1. BaTiF6 [R-3m, rhombohedral]: GW (G0W0@PBE) computed smallest direct gap 8.267 eV
2. rock-salt PbTe: r2SCAN+rVV10 computed smallest direct gap 1.026 eV [measured: smallest direct gap 0.32 eV (rocksalt, 300 K, direct)]
3. Sn2SSe3, atomically thin sheet: HSE06@PBE computed smallest direct gap 1.539 eV
4. MgZnO2 [I41/amd]: PBE0@PBE computed smallest direct gap 5.060 eV [measured: MgZnO2 (alloy, P63mc): band gap 4.5 eV (film)]
5. MgAl2O4 spinel [Fd-3m, cubic], -3% equibiaxial strain in (001): PBE0@PBE computed smallest direct gap 8.053 eV
6. KTlO2 [R-3m, rhombohedral]: PBE0@PBE computed smallest direct gap 2.899 eV
7. In2GeSiO7 [Cm, monoclinic], +1% equibiaxial strain in (010): PBEsol computed smallest direct gap 2.420 eV
8. β-SiC, +1.5% strain applied along the [111] axis: PBEsol computed smallest direct gap 4.344 eV [measured: unstrained SiC (3C, F-43m): smallest direct gap 6.0 eV (298 K)]